Computed values

compound & symmetry & method & volume [Å³/atom] & experiment \\
\hline
Ti2N & R-3m & LDA & 11.9 & Ti2N (I41/amd): volume 12.58 Å³/atom (diffraction) \\
Al5 As3 N2 & I-4m2, no. 119 & r2SCAN-L & 16.8 & - \\
Cl3 H1 Pu2 & C2/m, no. 12 & r2SCAN & 24.4 & - \\
Cs1 Li1 O1 & P4/nmm, no. 129 & optB86b-vdW & 17.7 & - \\
Ge1 O8 Si1 Zr2 & P2/m, no. 10 & r2SCAN & 10.7 & - \\
Ga5 N4 Sb1 & R3m, no. 160 & PBEsol & 14.2 & - \\
Mo3 W1 Zr2 & R-3m, no. 166 & r2SCAN+rVV10+SOC & 18.2 & - \\
Cs2AcLaSe4 & P2/m & HSE06 & 37.6 & - \\